Pt (Fm-3m), +1.5% biaxial strain in the (001) plane by EAM (force field) => volume 15.1 Å³ per atom; vs observed: unstrained Pt (Fm-3m): volume 15.08 Å³/atom (diffraction)
NiAs-type PtBi (No. 194) by r2SCAN => volume 23.0 Å³ per atom; vs observed: volume 22.13 Å³/atom (diffraction)
AgAl3 (Cmmm) by LDA => volume 15.8 Å³ per atom
hexagonal RbNbS₃ (No. 186) by HSEsol => volume 25.9 Å³ per atom